DFT results

| compound | space group | system | measured | functional | remark | result |
|---|---|---|---|---|---|---|
| YMgZn2 | P63/mmc | - | - | r2SCAN | metallic, and in good metals electrons carry most of the heat | bulk modulus divided by modulus of rigidity 1.42; speed of longitudinal sound waves 4.99 km/s; transverse acoustic velocity 3.01 km/s; Debye velocity 3.32 km/s; ΘD 364 K; minimum lattice thermal conductivity 0.83 W m⁻¹ K⁻¹ |
| Au₅In₂Ga | P1 | - | - | r2SCAN | - | Au 5d PDOS at EF (states/eV/Au atom) 0.086; In 5s PDOS at EF (states/eV/In atom) 0.15; In 5p PDOS at EF (states/eV/In atom) 0.36; Ga 4s PDOS at EF (states/eV/Ga atom) 0.13; Ga 4p PDOS at EF (states/eV/Ga atom) 0.35 |
| Mn₂CoGe | F-43m | (001)-plane biaxial strain: -1% | unstrained Mn2CoGe (F-43m): saturation moment per atom = 0.7475 μB (polycrystal, 5 K, SQUID) | WC | doubtful | net magnetization 0.6 μB/atom |
| Nb₃Ru | Pm-3n | - | - | PBEsol | - | room-temperature resistivity 29 μΩ-cm |
| Sr₃Ir₂Sn₂ | Pbcm | - | - | r2SCAN | - | heat of formation -0.6 eV/atom |
| vertical MoₓW₁₋ₓS₂ (x = 0.25)/HfS₂ heterostructure of monolayers | - | - | - | r2SCAN+rVV10 with HSE06 band edges | - | conduction-band edge of Mo₀.₂₅W₀.₇₅S₂ above that of HfS₂ 0.933 eV |
| Mg2NiRh5B2 | P4/mbm | - | - | r2SCAN | - | heat of formation -0.5 eV/atom |
| RbSrI₂Cl | P4/mmm | - | - | r2SCAN+rVV10 | - | me* (∥ ab) 0.39 mₑ; electron m* (∥ c) 0.40 mₑ |
| VSe₂ | P6₃/mmc | - | - | optB88-vdW | - | volume 20 Å^3/atom |
| SrNH | Pnma | - | - | r2SCAN | - | E(VB) − E(VB−1) 0.03 eV |
| Ag₅Sn | C2 | - | - | PET-MAD-S 1.6 (machine-learned potential) | - | bulk modulus K 85 GPa |
| BaAg₂SbCl₈ | P-1 | - | - | r2SCAN+rVV10 | - | calculated bandgap energy 0.0 eV |
| Hf₂Ni₆Ge | P-3m1 | - | - | r2SCAN | - | CIELAB lightness L* 82; color coordinate a* -2; CIE 1976 b* coordinate 5; colour coordinate C* (CIELAB) 5 |
| Sc₈GeP₃Te₄ | R-3m | - | - | r2SCAN | - | Sc 3d PDOS at EF (states/eV/Sc atom) 0.69; Ge 4s PDOS at EF (states/eV/Ge atom) 0.002; Ge 4p PDOS at EF (states/eV/Ge atom) 0.077; P 3p PDOS at EF (states/eV/P atom) 0.044; Te 5s PDOS at EF (states/eV/Te atom) 0.003; Te 5p PDOS at EF (states/eV/Te atom) 0.072 |
| (010) Mg₂Ag₅Sn surface | Pbam | - | - | r2SCAN | - | surface formation energy 0.8 J/m2 |
| Ta₄FeAl | P4/mcc | - | - | r2SCAN + SOC | - | orbital contribution to the Fe magnetic moment with spins oriented along the c axis 0.081 μB; orbital contribution to the Fe magnetic moment with spins oriented along the a axis 0.031 μB |